Ga5N3P2 (space group R-3m)
functional: r2SCAN
average volume per atom: 12.1 Å³/atom

neodymium(III) telluride (space group Pnma)
functional: r2SCAN
average volume per atom: 33.1 Å³/atom
experiment: volume = 31.72 Å³/atom (153 K, diffraction)

Ge3TaC (space group Pm-3m)
functional: HSE06
average volume per atom: 15.1 Å³/atom

Zr3Nb2HfGeSi2 (space group Amm2)
functional: PET-MAD-S 1.6 (machine-learned potential)
average volume per atom: 18.7 Å³/atom

Ca2CoZnC (space group P4/mmm)
functional: r2SCAN
average volume per atom: 18.8 Å³/atom

zirconium diselenide (space group Pbca)
functional: r2SCAN
average volume per atom: 23.2 Å³/atom

MoBiAs (space group C2/m)
functional: PBEsol
average volume per atom: 22.0 Å³/atom

BiCuRb2Cs3Sb (space group R3m)
functional: PBEsol
average volume per atom: 41.4 Å³/atom

GaIn2Sc2N5 (space group R3m)
functional: PET-OMAD-S (machine-learned potential)
average volume per atom: 11.4 Å³/atom

Ni5GeO4(BO3)2 (space group C2/c)
functional: r²SCAN+U
average volume per atom: 9.2 Å³/atom

Tl2SnGeBr6 (space group P21/c)
functional: r²SCAN+rVV10
average volume per atom: 32.1 Å³/atom

AlO4N (space group Pbca)
functional: r²SCAN+rVV10
average volume per atom: 11.3 Å³/atom

Sc2MgGeP4 (space group Pc)
functional: r²SCAN+rVV10
average volume per atom: 20.3 Å³/atom

Ti4AgSe8 (space group R-3m)
functional: r2SCAN
average volume per atom: 23.5 Å³/atom

Ca3CuGa3 (space group C2/m)
functional: r2SCAN
average volume per atom: 23.3 Å³/atom

Co8Mn (space group I4/mmm)
functional: r2SCAN
average volume per atom: 11.2 Å³/atom